According to PBE, orthorhombic LiNb<sub>2</sub>O<sub>4</sub> (space group #58) has a volume of 11.5 Å³/atom. According to PBEsol, InBN2 (space group P-4m2) (-3% biaxial strain in the (001) plane, other dimensions held) (remark: doubtful) has a mean electronic relative permittivity of 8.344 and a long-wavelength refractive index (mean over directions) of 2.889. According to PBE0@PBE, tetragonal AlBP<sub>2</sub> (space group #115) (-2.25% biaxial (110) strain at constant perpendicular cell length) has a calculated smallest direct gap of 1.857 eV. Experiment gives unstrained LaIrSi3 (I4mm) a volume of 17.99 Å³/atom (diffraction). At the PBEsol level, tetragonal LaIrSi<sub>3</sub> (space group #107) (+1% (001) biaxial strain) shows a volume of 18.0 Å³/atom. At the PBEsol+DMFT at 600 K with U = 7.3 eV and a fixed double counting level, γ′-TiCo<sub>3</sub> (u: 7.3, double counting: fixed, kelvin: 600) shows a magnetic ions' share of the states at the poorer edge of the gap by DMFT, taken as 0 if there is no gap or a wide band sets it of 0.0 %. At the r²SCAN+rVV10 level, CaAuBi (space group P63mc) shows an energy of formation of -0.76 eV/atom. In the lab, unstrained BaAg2S2 (P-3m1) shows a volume of 23.97 Å³/atom (diffraction). According to MACE-MPA-0 (machine-learned potential), trigonal BaAg<sub>2</sub>S<sub>2</sub> (space group #164) (+1.5% (10-10) biaxial strain) has a volume of 25.2 Å³/atom. Measurements on Lu (P63/mmc) at ambient pressure find a resistivity of 58.2 μΩ cm (polycrystal, 295 K, handbook value). At the PBEsol level, hexagonal Lu (space group #194) (at p = 8 GPa) shows a phonon-limited resistivity at 300 K of 38.6 μΩ cm. At the r²SCAN level, rhombohedral MnWN<sub>2</sub> (space group #160) shows a density-of-states mass of the electrons of 3.63 mₑ, an electron mass in the lightest direction of 0.63 mₑ, an electron mass in the heaviest direction of 2.29 mₑ, an electrons' distance to the next band at their edge of 0.69 eV, a density-of-states mass of the holes of 1.07 mₑ and a hole mass in the lightest direction of 0.75 mₑ. According to r²SCAN, monoclinic Pb<sub>2</sub>VO<sub>2</sub>(SeO<sub>3</sub>)<sub>2</sub>Cl (space group #4) has an electronic permittivity of 4.59, a lowest optical vibration at Γ of 34 cm⁻¹, a highest vibration at Γ, with the longitudinal shift of 968 cm⁻¹ and a mean frequency of the polar vibrations of 84 cm⁻¹. At the PBE+D3(BJ) level, a 2D sheet of rhombohedral SnZnSe<sub>2</sub> (space group #160) (1-layer) shows a cleavage energy of 0.36 J/m2. According to r²SCAN+rVV10, monoclinic CaBe(CO<sub>3</sub>)<sub>2</sub> (space group #5) has a calculated band gap of 6.15 eV.